Calculated properties

formula & symmetry & case & functional & remark & result & measured \\
\hline
fluorite calcium difluoride & - & Y–La defect pair (Y_Ca–La_Ca) & r²SCAN & - & pairing energy ((La_Ca–Y_Ca)[2+] formed from La_Ca[+] + Y_Ca[+], isolated defects minus complex) -0.53 eV; pairing energy ((La_Ca–Y_Ca)[+] formed from La_Ca[0] + Y_Ca[+], isolated defects minus complex) 0.17 eV & - \\
tetragonal K₂CdZrO₄ & I4̄, No. 82 & - & optB86b-vdW & doubtful: it includes the strain energy of another functional's geometry & formation energy -2.24 eV per atom & - \\
monoclinic Sr₂Cu(SeO₃)₂Cl₂ & P2₁/c, No. 14 & - & r²SCAN & - & b-axis hole mass m_h,b 8.4 m_e; hole eff. mass (7° from a) 14 m_e; hole eff. mass (7° from ab-plane normal) 31 m_e & - \\
(100) orthorhombic AuGa surface & Pnma, No. 62 & - & r²SCAN & - & WF 4.49 eV & - \\
Cu2Te2Se & P-1 & - & r²SCAN & - & elastic shear modulus 17 GPa; elastic modulus (E) 44 GPa & - \\
rhombohedral Y₂Fe₉Al₈ & R3̄m, No. 166 & - & r²SCAN & - & bulk modulus 121 GPa & - \\
AgGaSeS & Cc & - & Boltzmann equation in r²SCAN+rVV10 & - & ratio of coherence conductivity κ_c to total lattice thermal conductivity κ_L at 300 K (BTE with the r2SCAN functional) 19.57 %; max/min LTC anisotropy at 300 K (DFT-r2SCAN + BTE) 1.24; lowest principal lattice thermal conductivity at 300 K from the phonon Boltzmann equation with r2SCAN force constants 0.56 W/(m K); average phonon broadening relative to mode frequency at 300 K from the BTE with the r2SCAN functional 4.52 %; BTE-calculated mean phonon thermal conductivity κ_ph at 300 K using the r²SCAN functional 0.62 W/(m K) & - \\
monoclinic La₄RhTe₃ & P2/c, No. 13 & - & r²SCAN+rVV10 & - & shortest La–Rh distance 2.82 Å; shortest La–Te distance 3.17 Å & - \\
orthorhombic HoFeC₂ & Amm2, No. 38 & - & r²SCAN & - & Bader partial charge averaged over Ho sites 1.78 e; Bader partial charge averaged over Fe sites 0.41 e; Bader partial charge averaged over C sites -1.09 e & - \\
chalcopyrite CuBSe₂ & I4̄2d, No. 122 & at p = 3 GPa & AM05 & - & effective mass of electrons 0.42 m_e & - \\
Tm5Sb3 & Pnma & - & r²SCAN+rVV10 & - & optical absorption per unit volume of a small spherical particle in water between 400 and 700 nm 16 μm²/μm³; optical absorption per unit volume of a small spherical particle in water between 700 and 1350 nm 7.6 μm²/μm³ & - \\
PrNdGeI2 & P3m1 & - & r²SCAN+rVV10 & - & formation energy -1.44 eV per atom & - \\
TiICl2 & P-1 & - & r²SCAN+U+rVV10 & - & area-normalized exfoliation energy 10.4 meV Å⁻²; energy per atom required to isolate a layer from the bulk 48 meV atom⁻¹; E_exf (lower-energy stacking) 12.1 meV Å⁻² & - \\
C14H12O5 & P-1 & - & r²SCAN+rVV10 & - & effective mass of electrons 9.70 m_e & - \\
(112) tetragonal BaPdSn₃ surface & I4mm, No. 107 & outermost layer Pd, subsurface BaSn₂ & r²SCAN & - & WF 3.64 eV & - \\
orthorhombic Ti₃Se & Cmcm, No. 63 & - & r²SCAN & - & superconducting gap Δ 0.14 meV; relative width of the superconducting gap distribution 69 %; London length λ_L 100 nm; ξ 220 nm; electronic specific heat coefficient γ including electron-phonon enhancement 9.4 mJ/(K² mol of formula units); D(E_F) including both spins 0.69 per eV per atom & - \\
rhombohedral Ga₇P₃As₂Sb₂ & R3m, No. 160 & - & PBEsol & - & elastic stiffness c44 35.93 GPa; isotropic Poisson ratio (VRH) 0.248; H_V (empirical estimate) 6.185 GPa; isotropic aggregate V_P 4.946 km/s; transverse wave speed c_T in a polycrystalline solid 2.863 km/s; Debye temperature from elastic wave velocities 332.1 K & - \\
hexagonal Ti₄RuAlN₂ & P6̄m2, No. 187 & - & HSE06 & doubtful: it includes the strain energy of another functional's geometry & formation energy -1.22 eV per atom & - \\
rhombohedral InB₄NAs₄ & R3m, No. 160 & +1.2% isotropic strain within the (101̄0) plane & PBEsol & - & strain-induced change in total energy 3.957 meV atom⁻¹; mean in-plane normal stress in the tension-positive convention 3.679 GPa & - \\
monoclinic Zn(NH₃)₂Se₄ & P2₁, No. 4 & - & r²SCAN+rVV10 & - & hole effective mass along a direction 4° from [101] 0.90 m_e; b-axis hole mass m_h,b 2.7 m_e; hole effective mass along a direction 10° from [101̄] 3.0 m_e & - \\
Y2Ni3PdGa4 & P-4m2 & - & r²SCAN & - & shortest Ni–Ga distance 2.34 Å; shortest Pd–Ga distance 2.47 Å; shortest Y–Ni distance 3.03 Å & - \\
P6/mmm TiB2(10-12) on P21/m Zn3Mo2O9(101) & - & - & r²SCAN+rVV10 & - & shortest film–substrate distance 1.86 Å; interfacial dipole energy -1.12 eV & - \\
tetragonal HfNb₄Mo₅ & P4/mmm, No. 123 & - & r²SCAN & - & hafnium 5d density of states at the Fermi energy per eV per hafnium atom 0.69; niobium 4d density of states at the Fermi energy per eV per niobium atom 0.47; molybdenum 4d density of states at the Fermi energy per eV per molybdenum atom 0.81 & - \\
orthorhombic Y₂Ir₃Ge₄ & Cmce, No. 64 & - & r²SCAN & - & interband contribution to ε_2 at 3 eV 12; interband contribution to ε_2 at 5 eV 11 & - \\
tetragonal YFe₄Al₈ & I4/mmm, No. 139 & - & r²SCAN & - & average atomic basin volume of yttrium from Bader analysis 14.9 Å³; average atomic basin volume of iron from Bader analysis 20.2 Å³; average atomic basin volume of aluminum from Bader analysis 11.8 Å³ & - \\
CsTbS2 & R-3m & at 600 K & r²SCAN+rVV10 & - & single-grain lattice thermal conductivity κ_l (a axis, 100 nm grain) 1.7 W/(m K); lattice thermal conductivity κ_L of an individual 100 nm crystallite along the b axis 1.7 W/(m K); κ_L along c in a single 100 nm grain 0.98 W/(m K) & - \\
monoclinic Ag₂Ga₂SeS₃ & C2, No. 5 & - & r²SCAN shifted to the HSE06 gap & - & theoretical blueshift of the absorption onset from the bandgap 0.15 eV; threshold energy for direct absorption of 10 per micrometer 3.32 eV; direct contribution to the absorption coefficient at 589 nm 0.72 per μm; η_max of an ideal 0.5 μm thick solar cell (direct transitions only) 18.3 % & - \\
rhombohedral CaMgS₂ & R3̄m, No. 166 & - & HSE06 & - & theoretical E_g 3.76 eV & - \\
monoclinic PbGd₂F₈ & C2/m, No. 12 & - & r²SCAN shifted to the HSE06 gap & - & n_∞ 1.68; ε_∞ 2.81; RI at 589 nm 1.69; double refraction at long wavelengths 0.029; birefringence at 589 nm 0.029; reciprocal dispersive power 61 & - \\
1T-palladium diselenide & P3̄m1, No. 164 & at p = 4 GPa & r²SCAN+rVV10 & - & cell volume per atom 18.8 A^3/atom & PdSe2 (Pbca) at ambient pressure: volume 21.20 Å³/atom (diffraction) \\
tetragonal DyRu₄B₄ & I4₁/acd, No. 142 & - & r²SCAN & - & unsigned quadrupole coupling constant (QCC) of B 0.415 MHz; max. NQR freq. (B) 0.229 MHz & - \\
C10H13NO5Rh & P-1 & - & r²SCAN+rVV10 & - & E_above_hull 171 meV atom⁻¹; crystal binding energy relative to isolated atoms 4.82 eV per atom; volumetric mass density 2.08 g/cm^3 & - \\